Computed values

rhombohedral LaAlO3, under biaxial strain of +1.6% in the (10-10) plane by DFT-PBEsol (remark: doubtful: a label or description may not fit the structure that was computed) -> lattice thermal conductivity across the c axis at 300 K 8.094 W/(m K), lattice thermal conductivity along the c axis at 300 K 7.884 W/(m K) [experimental value: unstrained LaAlO3 (R-3c): thermal conductivity = 11.5 W/(m K) (295 K, dc heated bar)]